Simulation summary

compound, space group, case, theory, remark, result, observed
niobium vanadium antimonide (Nb3V3Sb2), Pmm2, -, r2SCAN meta-GGA, -, average partial charge on niobium by Bader partitioning 0.34 e; average partial charge on vanadium by Bader partitioning 0.47 e; average partial charge on antimony by Bader partitioning -1.22 e, -
intermetallic Co11Pb5, Pm-3m, -, DFT-LDA, -, magnetization M 0.80 μB/atom, -
magnesium mercury tin sulfide (MgHgSnS4), Imma, -, HSE06 hybrid DFT, -, calculated direct band gap 1.40 eV; calculated Eg^SOC 1.39 eV; calculated spin-orbit-corrected direct band-gap energy 1.39 eV, -
intermetallic TiLi, P4/nmm, -, r2SCAN meta-GGA, -, V/N 18.7 Å^3/atom, -
BaSrCa, Fmm2, -, r2SCAN meta-GGA, -, ΔHf 0.01 eV per atom, -
Ti2AuIn, Pmmn, -, r2SCAN meta-GGA, -, ⟨V_Bader⟩(Ti) 12.6 Å3; ⟨V_Bader⟩(Au) 25.4 Å3; ⟨V_Bader⟩(In) 21.5 Å3, -
Mn2SiO6, P42/mnm, -, r2SCAN+U, -, bulk modulus K 268 GPa, -
cesium cadmium plutonium sulfide (CsCdPuS3), Cmcm, -, r2SCAN+rVV10 shifted to the HSE06 gap, -, calculated onset energy in excess of the band gap Eg 0.57 eV; absorption threshold for vertical transitions at α = 10 μm⁻¹ 3.34 eV; direct absorption coefficient at 589 nm 0.00 per μm; photovoltaic efficiency limit of a 0.5 μm film from direct optical transitions 4.8 %, -
magnesium platinum silicide (Mg3Pt12Si), P4/mmm, -, r2SCAN meta-GGA, -, V/N 15.0 Å^3/atom, -
B4AlSb3As2, Imm2, -, DFT (PBEsol), -, bulk modulus K 87 GPa, -
intermetallic Fe3Co2Rh2, R-3m, -, r2SCAN + SOC, -, magnetic polarization J (spin only) 2.02 T, -
intermetallic Ti5Nb3, Pmm2, -, r2SCAN meta-GGA, -, bulk modulus K 120 GPa, -
Ga4BNP4, R3m, -, HSE06 hybrid DFT, -, ΔHf -0.25 eV per atom, -
C12H9F3N2Si, P-1, -, r2SCAN + SOC, -, spin splitting of the valence band 0.00 meV; valence-band spin-splitting strength αv 0.00 eV Å; spin-orbit-induced spin splitting in the conduction band 0.00 meV; k-linear conduction-band spin-splitting coefficient 0.00 eV Å, -
TaPt2 on ZnSe(001), -, -, r2SCAN meta-GGA, -, γ_int 1.27 J/m2, -
V2NiH6, Cm, no spin, r2SCAN meta-GGA, -, V/N 6.1 Å^3/atom, -
calcium osmium silicide (CaOs4Si2), Cmmm, -, r2SCAN meta-GGA, -, number of 5d electrons per osmium atom in filled states 7.0; DOS-weighted average of E − EF over occupied Os 5d states -3.87 eV; number of 3p electrons per silicon atom in filled states 3.2; DOS-weighted average of E − EF over occupied Si 3p states -4.12 eV, -
tin oxide (Sn3O4), P21/c, "V_{O} center, site 4e at 0.23 0.68 0.5", r2SCAN+rVV10 with HSE06 band edges, further charges may be stable, zero-phonon transition energy for electron capture by the q = +1 defect 1.64 eV; E_rel (e⁻ capture at q = +1) 0.73 eV; average phonon energy for electron capture in charge state +1 37 meV; classical energy barrier to non-radiative electron capture by the defect in charge state +1 0.28 eV; photoluminescence peak energy for radiative recombination of a conduction-band electron with the defect in charge state +1 0.91 eV; luminescence band width at 300 K for capture of an electron by the defect with charge +1 0.49 eV, -
calcium iron hafnium oxide (CaFe2HfO6), R3, -, r2SCAN+rVV10, not the ground state, maximum atom-resolved spin moment 4.035 μ_B, -
KNaTeO3, P-3, -, r2SCAN shifted to the HSE06 gap, -, absorption threshold for vertical transitions at α = 1 μm⁻¹ 5.00 eV; calculated onset energy in excess of the band gap Eg 0.31 eV; absorption threshold for vertical transitions at α = 10 μm⁻¹ 5.11 eV; direct absorption coefficient at 589 nm 0.00 per μm; photovoltaic efficiency limit of a 0.5 μm film from direct optical transitions 0.0 %, -
P21 Te2O5(100) on P41212 TeO2(100), -, -, r2SCAN+rVV10, -, ideal work of separation (W_sep) 0.996 J/m2; shortest interfacial contact distance 1.94 angstrom; interfacial dipole energy 1.98 eV, -
ScPd3Ga2, P-3m1, -, r2SCAN meta-GGA, -, DOS at the Fermi level 0.40 per eV per atom, -
molysite (FeCl3), -, -, r2SCAN+U+rVV10, -, average partial charge on iron by Bader partitioning 1.68 e; average partial charge on chlorine by Bader partitioning -0.56 e, -
beryllium zinc sulfide (BeZnS2), P-4m2, -, DFT (PBEsol), -, stiffness matrix element C13 68.14 GPa; stiffness matrix element C33 133.9 GPa; stiffness matrix element C44 61.05 GPa; Poisson's ratio from the Hill-averaged bulk and shear moduli 0.276; longitudinal sound speed in the polycrystalline material 6.578 km s⁻¹; aggregate shear-wave velocity VS 3.662 km s⁻¹, -
fergusonite LaNbO4, -, "Se_{O} center (site 2 of 2), 1 in 16", evGW0@r2SCAN, -, calculated widest gap in the density of states around EF 4.299 eV; calculated highest occupied to lowest unoccupied eigenvalue gap 4.299 eV, "undoped LaNbO4 (monoclinic fergusonite, C2/c): band gap = 4.35 eV (powder, UV-vis diffuse reflectance)"
Sr2LaIr, Amm2, -, r2SCAN+rVV10, -, basal spacing of the crystal 8.93 angstrom; min. interlayer contact length 4.37 angstrom, -
ordered GeSe0.5S0.5, Pmc21, "temperature: 300, mass of: S, mass: 79.0", "Boltzmann equation in r2SCAN+rVV10, with S's mass set to 79", -, "Tr(κph)/3 at T = 300 K from the phonon Boltzmann equation at the r2SCAN level, with one atomic species assigned a different mass 4.86 W/mK; maximum directional κL at 300 K from the r2SCAN phonon Boltzmann transport equation with one element's mass modified 9.58 W/mK; r2SCAN BTE phonon thermal conductivity κph in the direction of poorest heat conduction at 300 K, with one element assigned a different mass 1.50 W/mK; lattice thermal conductivity anisotropy κ_max/κ_min at 300 K with one element's mass changed (BTE, r2SCAN) 6.37; κ_lat (avg., isotopically pure, 300 K, r2SCAN-BTE, mass of one element modified) 5.04 W/mK; mean relative phonon linewidth at 300 K (BTE, r2SCAN, one element's mass changed) 1.10 %", -
strontium copper oxide (SrCu2O4), I41/a, -, r2SCAN meta-GGA, -, αe 1.82; stabilisation energy of the electron polaron 77 meV; electron effective mass including polaronic renormalisation 8.1 m₀; mean longitudinal optical phonon energy 41 meV, -
CaCuP2O7, P21/c, -, r2SCAN and HSE06, -, highest LO frequency of the IR-active modes 1217 cm-1, -
Ti3GeO8, C222, interstitial H, DD-RSH-CAM, further charges may be stable, (1+/0) level relative to the valence band maximum 4.00 eV, -
BaCa2Al2Si2, Immm, (112) surface, r2SCAN meta-GGA, -, surface energy per unit area 0.78 J/m2, -
intermetallic CaPd2Al10, Cmcm, -, r2SCAN meta-GGA, -, ΔHf -0.40 eV per atom, -